Compound	Symmetry	System	measured	Functional	Remark	Result
Nb4NiP	P4/mcc	-	-	r²SCAN	-	wavelength of the dip in R(λ) 400 nm; dip reflectivity R_dip 51 %
spinel MgSc2Se4	-	-	band gap 2.3 eV (powder, optical absorption)	DD-r2SCANH with spin-orbit coupling	-	computed energy band gap 2.26 eV
Mn2Pd5Au5	C2/m	-	-	r²SCAN	-	Mn magnetic moment 4.27 Bohr magnetons
monoclinic ZrO2	P21/c	Cl on O's site next to interstitial H	-	HSE	at or just beyond a band edge in HSE06	double acceptor level (2-/-) above E_v 5.21 eV; double acceptor level (2-/-) below E_c 0.00 eV
LaZnGeF	P4/nmm	-	-	r²SCAN	-	La 5d partial density of states at the Fermi level per eV per La atom 0.078; La 4f partial density of states at the Fermi level per eV per La atom 0.041; Zn 3d partial density of states at the Fermi level per eV per Zn atom 0.006; Ge 4s partial density of states at the Fermi level per eV per Ge atom 0.001; Ge 4p partial density of states at the Fermi level per eV per Ge atom 0.12; F 2p partial density of states at the Fermi level per eV per F atom 0.004
ScPtSi2	Pnma	-	-	r²SCAN	-	interband part of Im ε(ω) at a photon energy of 3 eV 14; interband part of Im ε(ω) at a photon energy of 5 eV 9.3
double perovskite Sr2ErRuO6	-	-	-	r2SCAN shifted to the HSE06 gap	-	refractive index n (λ → ∞) 2.22; optical permittivity ε_opt 4.91; index of refraction at 589 nm 2.36; optical anisotropy Δn in the long-wavelength limit 0.024; optical birefringence at 589 nm 0.049; absorption threshold for vertical transitions at α = 1 μm⁻¹ 2.88 eV
ScCo2P2	P4/nmm	-	-	r²SCAN	-	avg. Bader charge (Sc) 1.64 e; avg. Bader charge (Co) -0.16 e; avg. Bader charge (P) -0.66 e
α-MgH2	P42/mnm	at a pressure of 1.5 GPa	MgH2 (P42/mnm) at ambient pressure: refractive index 1.96 (at 589 nm, greatest principal value)	HSE06+BSE	-	exciton binding energy (lowest direct state) 0.468 eV; lowest bright exciton energy 5.501 eV; RI at 589 nm (incl. excitons) 2.208
Lu6WO12	R-3	Zr atom occupying a Lu lattice site (ZrLu), Δμ at the growth limit of lowest defect ΔH_f	-	r2SCAN with HSE06 band edges	further charges may be stable	defect formation enthalpy with the Fermi energy at midgap -1.05 eV
BaIrO3	P63mc	-	-	r²SCAN	-	elastic stiffness C11 109 GPa; elastic stiffness C12 64.8 GPa; elastic stiffness C13 16.2 GPa; elastic stiffness C33 209 GPa; elastic stiffness C44 0.7 GPa
MgMn2Fe2(PO4)4	P1	-	-	r2SCAN+U	-	hole effective mass at 5° from [1−10] 38 m₀